Simulation summary

Formula & Space group & Case & Theory & Remark & Result & experimental value \\
\hline
K2LiPa3S8 & Cm & - & HSE06 & - & theoretical band gap 0.7 eV & - \\
IrRh$_{2}$CoLa$_{6}$ & R3, no. 146 & - & r²SCAN & - & electrons per atom (filled shells, Rh 4d) 8.4; band centre from the Fermi level (filled shells, Rh 4d) -2.59 eV; electrons per atom (filled shells, Ir 5d) 8.0; band centre from the Fermi level (filled shells, Ir 5d) -2.69 eV & - \\
melt-quenched amorphous (Hf$_{0.54}$Ti$_{0.24}$Zr$_{0.22}$)O$_{2}$ & - & - & r2SCAN+rVV10 & a learned potential made the glass & density 7.44 g/cm³ & - \\
Bi$_{3}$Rb$_{2}$CsTe$_{2}$SSe$_{3}$ & Cm, no. 8 & - & HSE06 & doubtful: it includes the strain energy of another functional's geometry & energy of mixing from Cs3Bi3Te2SSe3 and Rb3Bi3Te2SSe3 in the Cm structure 1.804 meV/atom & - \\
SnSbO4 & Cmmm & at 300 K & r²SCAN & - & median speed (heat carriers) 3.2 km/s & - \\
RuCu$_{2}$BiO$_{6}$ & C2/c, no. 15 & - & r2SCAN+U & - & energy of formation -1.0 eV per atom & - \\
bismuth selenide monolayer contacted by ruthenium dioxide (110) & - & - & r2SCAN+rVV10 with HSE06 band edges & this method failed a lab check: a barrier's change between two contacts, against spectra & hole barrier 0.982 eV & - \\
junction between Zn$_{0.4375}$Cd$_{0.125}$Mg$_{0.4375}$S$_{0.6875}$Te$_{0.3125}$ and Zn$_{0.4375}$Cd$_{0.0625}$Mg$_{0.5}$S$_{0.25}$Se$_{0.5}$Te$_{0.25}$, coherently strained to (110)-oriented InP & - & - & HSE06 + SOC & - & electron barrier from the first layer into the second 0.033 eV; hole barrier from the first layer into the second 0.062 eV; theoretical first layer's gap 2.236 eV; theoretical second layer's gap 2.331 eV & - \\
Sc$_{2}$LaS$_{4}$ & Cmcm, no. 63 & - & r²SCAN & - & permittivity at 633 nm (ε1) 4.3; permittivity at 633 nm (ε2) 0.74 & - \\
AlAsO$_{3}$ & R$\bar{3}$, no. 148 & - & r2SCAN+rVV10 & - & mean Bader basin volume (Al) 3.1 Å³; mean Bader basin volume (As) 18.0 Å³; mean Bader basin volume (O) 13.3 Å³ & - \\
Ga$_{4}$Cu$_{4}$La$_{3}$ & Immm, no. 71 & - & r²SCAN & - & states at the Fermi level 0.75 per eV per atom & - \\
Cu5GaO4 & P1 & - & r²SCAN & - & largest atomic moment 0.58 μB; magnetisation 0.00 T; size of the spin polarisation at Fermi level 0.00 % & - \\
Ni2AlSi & P63/mmc & - & r²SCAN & - & theoretical band gap 0.0 eV & - \\
cobalt(0001)/tantalum nitride (001) (rock salt structure) interface & - & - & r2SCAN+rVV10 & this method failed its lab check & contact angle 72 degrees & - \\
Co$_{2}$TiGe & P4$_{2}$/mmc, no. 131 & - & r²SCAN & - & energy of formation -0.3 eV per atom & Co2TiGe (Fm-3m): formation enthalpy -237.2 kJ/mol (powder, 298 K, high-temperature direct synthesis calorimetry) \\
Ag2MgCr2O8 & Amm2 & - & r²SCAN & - & elastic constant (C11) 115 GPa; elastic constant (C12) 45.2 GPa; elastic constant (C13) 59.8 GPa; elastic constant (C22) 85.5 GPa; elastic constant (C23) 41.8 GPa; elastic constant (C33) 95.8 GPa & - \\
GaBiSrO$_{5}$ & C2/c, no. 15 & - & r²SCAN & - & mean Bader basin volume (Sr) 17.1 Å³; mean Bader basin volume (Bi) 12.4 Å³; mean Bader basin volume (Ga) 9.2 Å³; mean Bader basin volume (O) 15.4 Å³ & - \\
AuIrBa$_{6}$ & C2/m, no. 12 & - & r2SCAN+rVV10 & - & energy above hull 8 meV/atom; cohesive energy 3.40 eV/atom; density 5.05 g/cm³; formation energy with spin-orbit coupling -0.289 eV/atom & - \\
TiScGe & P$\bar{6}$2m, no. 189 & - & r²SCAN & - & nearest neighbours (Ti–Ge) 2.64 Å; nearest neighbours (Sc–Ge) 2.88 Å & - \\
CrSiTe$_{3}$ & R$\bar{3}$, no. 148 & - & r2SCAN + SOC & - & orbital moments (spins along c, Si) 0.003 μB; orbital moments (spins along a, Cr) 0.029 μB; orbital moments (spins along a, Si) 0.000 μB & - \\
InAu$_{3}$Ba$_{2}$Sb$_{4}$ & P$\bar{4}$m2, no. 115 & - & r2SCAN+rVV10 & - & interband ε2 (3 eV) 15; interband ε2 (5 eV) 6.5 & - \\
ScPtF$_{6}$ & P$\bar{1}$, no. 2 & - & r2SCAN and HSE06 & - & static permittivity 7 & - \\
Hf$_{2}$Y$_{2}$O$_{5}$Se$_{2}$ & I4/mmm, no. 139 & - & r2SCAN + SOC & - & valence spin splitting 0.00 meV; valence spin splitting coefficient α 0.00 eV Å; conduction spin splitting 0.00 meV; conduction spin splitting coefficient α 0.00 eV Å & - \\
FrMnAtO6 & P312 & - & r2SCAN+U & - & mean electron mass 1.20 electron masses & - \\
MgY$_{2}$Te$_{4}$ & C2/m, no. 12 & - & r2SCAN + SOC & The undoped crystal's own electrons and holes change the coefficient by 10 μV/K or more up to 10¹⁸ per cm³ at 900 K, and the second set's often at heavier doping and lower temperature too. Those values hang on the gap, and on giving electrons and holes the same relaxation time. r2SCAN usually makes a gap too narrow. HSE06 gives these bands a gap of 1.25 eV & undoped carriers of each sign (600 K) 4.7e+15 per cm³; undoped carriers of each sign (900 K) 2.6e+17 per cm³ & - \\
C$_{4}$H$_{4}$N$_{8}$ & P2$_{1}$/c, no. 14 & under an applied pressure of 1.5 GPa & optB88-vdW & - & theoretical smallest direct gap 2.327 eV & - \\
Pt$_{2}$MgBaO$_{6}$ & Pnma, no. 62 & - & r²SCAN & - & net moment 0.0 μB per atom & - \\
(110)-oriented GaZr$_{5}$ surface & Cmmm, no. 65 & a half-occupied layer of Zr termination above Ga and, on the other side, a half-occupied layer of Zr termination above Zr and Zr & r²SCAN & - & mean surface energy 1.81 J/m²; mean tensile surface stress averaged over directions 1.6 N/m & - \\
OsCoRaO$_{6}$ & P312, no. 149 & - & r2SCAN+U & - & energy of formation -1.7 eV per atom & - \\
CuSbS$_{2}$ & C2/c, no. 15 & - & a fit to the RPA's screening (on r2SCAN's bands) & - & inverse range of the screening 1.27 Å⁻¹ & - \\
Lu$_{4}$Ca$_{3}$O$_{9}$ & R3, no. 146 & - & r²SCAN & - & gap slope with pressure 25.0 meV/GPa; theoretical gap slope with log volume -3.34 eV; theoretical least direct gap slope with log volume -3.34 eV; hydrostatic bulk modulus 134 GPa & - \\
NiCoTa$_{2}$Si$_{2}$ & R$\bar{3}$m, no. 166 & - & PET-OMat-S (machine-learned potential) & - & energy of formation -0.1 eV per atom & - \\